Simulation summary

r²SCAN predicts that Sr2BN2Br [R-3m] has a VB1–VB2 splitting of 0.24 eV.

r²SCAN predicts that Ca6PtAg5 [Cmmm] has a reflectance at a wavelength of 450 nm of 47 %, a reflectance at a wavelength of 550 nm of 67 %, a reflectance at a wavelength of 633 nm of 70 % and a reflectance at a wavelength of 650 nm of 70 %.

r²SCAN predicts that Ta2PtCu [Pmm2] has a V/N of 15.8 Å3/atom.

HSE06+D3 gives cubic perovskite SrGeO3 an incompressibility of 207 GPa. When it is measured, the bulk modulus is 194 GPa (powder X-ray diffraction in a diamond anvil cell).

HSE06 gives a Ru(In) center in glassy In0.4O0.6 (averaged over sites) (remark: this method missed its lab check; a learned potential made the glass; only 3 of 6 sites gave a value) a vertical defect level above Ev, charge state -1 to 0 of 2.24 eV and a vertical transition level (-1 → 0), depth below the conduction band minimum of -0.03 eV.

r²SCAN predicts that BiPdO4 [Cmmm] has a formation energy per atom of -0.71 eV per atom.

r²SCAN predicts that a randomly mixed alloy of Zr3Ge0.25As0.75 [P42/n] has a mixing energy of -2.3 meV per atom, an interaction parameter Ω of -0.049 eV per shared site, a crystallographic density Dx of 6.93 g cm⁻³ and a unit-cell volume increase over the Vegard value of 0.0 %.

r²SCAN gives Na6WP4 [P63mc] a highest longitudinal-optic (LO) polar mode frequency of 434 cm-1.